Computed values

film of cubic BP(111)B on hexagonal InN(11-20) by r2SCAN+rVV10 with HSE06 band edges => valence-band offset (film minus the substrate) 0.551 eV, conduction-band offset (film minus the substrate) 1.82 eV
monoclinic AuBrF2 (No. 12) by r2SCAN+rVV10 => minimum gold–fluorine bond distance d_min 1.95 Å, minimum gold–bromine bond distance d_min 2.42 Å
Sn2SeS3 (Pmn21) by r2SCAN+rVV10 => electric field gradient Vzz at Se -5.48 ×10²¹ V/m², electric field gradient asymmetry η at the selenium nucleus 0.45
tetragonal intermetallic BaCa2Pt2 (No. 139) by r²SCAN => ε″ (interband, 0.5 eV) 42, ε″ (interband, 0.75 eV) 30, ε″ (interband, 1 eV) 31, ε″ (interband, 1.25 eV) 20, ε″ (interband, 1.5 eV) 13, ε″ (interband, 2 eV) 10
trigonal lanthanum gallium hafnium oxide (La3Ga5HfO14) (No. 150) by r²SCAN => first moment of the normalized lanthanum partial phonon density of states 126 cm^-1, first moment of the normalized gallium partial phonon density of states 250 cm^-1, first moment of the normalized hafnium partial phonon density of states 160 cm^-1, first moment of the normalized oxygen partial phonon density of states 434 cm^-1
orthorhombic La4P3S (No. 65) by r2SCAN+rVV10 => bulk modulus 81 GPa
rhombohedral BaPbSSe (No. 160) by PBEsol (remark: without LO-TO splitting) => top zone-centre optical mode 195 cm^-1
monoclinic lithium nickel oxide (LiNiO2) (No. 12) by r²SCAN => ΔHf -1.54 eV/atom; vs experiment: LiNiO2 (R-3m): formation enthalpy = -593.2 kJ/mol (powder, 298 K, high-temperature oxide melt drop solution calorimetry)
hexagonal niobium aluminum boride (Nb2AlB6) (No. 191) by r²SCAN => ΔHf -0.49 eV/atom
melt-quenched amorphous Ni–Si–N (55 at.% Ni, 14 at.% Si and 31 at.% N) by r²SCAN (remark: a learned potential made the glass) => electrical resistivity at 300 K from the Kubo-Greenwood formula 277 μΩ·cm
monoclinic lithium barium plutonium oxide (LiBaPuO5) (No. 15) by r²SCAN => net magnetization 0.00 μB/atom
Mg2IrAu (P4/mmm) by r²SCAN => iridium 5d density of states at the Fermi energy per eV per iridium atom 0.47, gold 5d density of states at the Fermi energy per eV per gold atom 0.095
Hf3NiAu2Zn3 (P-62m) by r²SCAN => (ρλ)_max (worst transport axis) 56.2 ×10⁻¹⁶ Ω m²
tetragonal intermetallic PtBi4 (No. 88) by r2SCAN+rVV10 => ε″ (interband, 3 eV) 16, ε″ (interband, 5 eV) 6.5
trigonal cesium silver cadmium fluoride (Cs3Ag2CdF9) (No. 164) by r²SCAN => minimum silver–fluorine bond distance d_min 2.21 Å, minimum cadmium–fluorine bond distance d_min 2.22 Å, minimum cesium–fluorine bond distance d_min 3.13 Å
monoclinic C12H8Eu2N4O14 (No. 15) by r2SCAN+rVV10 shifted to the HSE06 gap => long-wavelength index of refraction 1.71, ε_inf 2.91, index of refraction at 589 nm 1.77, optical birefringence (λ → ∞) 0.209, birefringence at 589 nm 0.243, optical absorption edge at 1 μm⁻¹ (direct transitions only) 2.70 eV
Li4Ga3Si3O12Br (P-43n) by r²SCAN (remark: signs depend on the cell's orientation) => linear EO (Pockels) coefficient r41 -0.68 pm/V
orthorhombic titanium nickel boride (Ti2NiB3) (No. 63), (151) surface plane, treated as non-magnetic by r²SCAN => work function φ 4.24 eV
stannite Ag2CdGeSe4 (I-42m) by r2SCAN + spin-orbit coupling (remark: The undoped crystal's own electrons and holes change the coefficient by 10 μV/K or more up to 10¹⁹ per cm³ at 600 K and up to 10²⁰ at 900 K, and the second set's often at heavier doping and lower temperature too. Those values, of which some even have their sign reversed, hang on the gap, and on giving electrons and holes the same relaxation time. r2SCAN usually makes a gap too narrow. HSE06 gives these bands a gap of 0.81 eV) => σaa/τ at zero doping and T = 300 K 0.0074 ×10¹⁸ per Ω m s, σaa/τ at zero doping and T = 600 K 0.28 ×10¹⁸ per Ω m s, σaa/τ at zero doping and T = 900 K 1.1 ×10¹⁸ per Ω m s, σc/τ (undoped, 300 K) 0.0052 ×10¹⁸ per Ω m s, σc/τ (undoped, 600 K) 0.21 ×10¹⁸ per Ω m s, σc/τ (undoped, 900 K) 0.91 ×10¹⁸ per Ω m s
tetragonal intermetallic La2MgIr3Ga4 (No. 115) by r²SCAN => DOS(EF) (with SOC) 0.68 per eV per atom
Ag2In2Te3S (C2), Tb on Ag's site, in the growth that favours it most by r2SCAN+rVV10 with HSE06 band edges (remark: further charges may be stable) => defect formation energy of the +2 charge state for EF at the valence band edge 1.49 eV, defect formation energy of the +1 charge state for EF at the valence band edge 2.52 eV, defect formation energy of the 0 charge state for EF at the valence band edge 3.57 eV
rhombohedral Y2CSe (No. 166), evaluated at temperature T = 300 K by r²SCAN => median mean free path Λ of thermal energy carriers 23 nm, v_median of heat-carrying phonons 2.8 km s⁻¹, thermal-conductivity-weighted median phonon lifetime 9.1 ps
tetragonal intermetallic Pd3CuAu12 (No. 123) by r²SCAN => distance between nearest gold atoms 2.82 Å, minimum copper–gold bond distance d_min 2.82 Å, minimum palladium–gold bond distance d_min 2.87 Å
trigonal cerium neptunium oxide (Ce2NpO6) (No. 164) by r2SCAN+U => depth of the opposite-spin VBM below the overall VBM 1.45 eV, spin splitting between the conduction band edges 0.04 eV
rhombohedral Y8Ge3BiTe4 (No. 166) by r2SCAN+rVV10 => ΔHf -1.43 eV/atom
rhombohedral intermetallic Sr3Pd7Zn2 (No. 166) by r²SCAN => (ρλ)_max (worst transport axis) 23.7 ×10⁻¹⁶ Ω m²
spinel MgV2O4 (Fd-3m), -0.8% uniaxial strain along [001] by PBEsol+SOC (remark: not the ground state) => net magnetization 0.55 μB/atom
hexagonal intermetallic ZrPdZn4 (No. 191) by r²SCAN => second-order elastic constant C11 225 GPa, second-order elastic constant C12 81.2 GPa, second-order elastic constant C13 82.7 GPa, second-order elastic constant C33 190 GPa, second-order elastic constant C44 42.0 GPa
tetragonal intermetallic InSnBi (No. 109) by r2SCAN+rVV10, for the best-conducting or the mean polarisation (remark: above a zero of ε1 at 0.28 eV that is too damped to count) => lowest plasmon excitation energy (polarization-averaged or polarized along the best-conducting direction) 12.05 eV
stannite CuZn2InS4 (I-42m) by r²SCAN => average LO phonon energy 38 meV
monoclinic Cs2RbAuC4N4 (No. 9) by PBEsol => average electron effective mass 2.42 m₀
tetragonal intermetallic Ba2Ag4Zn3In (No. 115) by r²SCAN => width of the energy range where the principal components of Re ε differ in sign 0.00 eV, mean ε2 over 800–2500 nm (interband only, no Drude term) 42